Computed values

| Formula | Space group | System | expt. | Theory | Remark | Result |
|---|---|---|---|---|---|---|
| monoclinic CuNbO3 | C2/m, #12 | [100] axis strained uniaxially by +4.5% | unstrained CuNbO3 (C2/m): smallest direct gap 2.09 eV (powder, diffuse reflectance) | hybrid DFT (HSE06) | - | theoretical smallest direct gap 2.401 eV; strain energy 7.013 meV per atom; axial stress under uniaxial loading (tensile positive) 3.953 GPa |
| AlN | - | zinc-hafnium pair (ZnAl–HfAl) | - | DFT (r2SCAN) | at or just beyond a band edge in HSE06 | (-/2-) defect level above the top of the valence band 5.33 eV |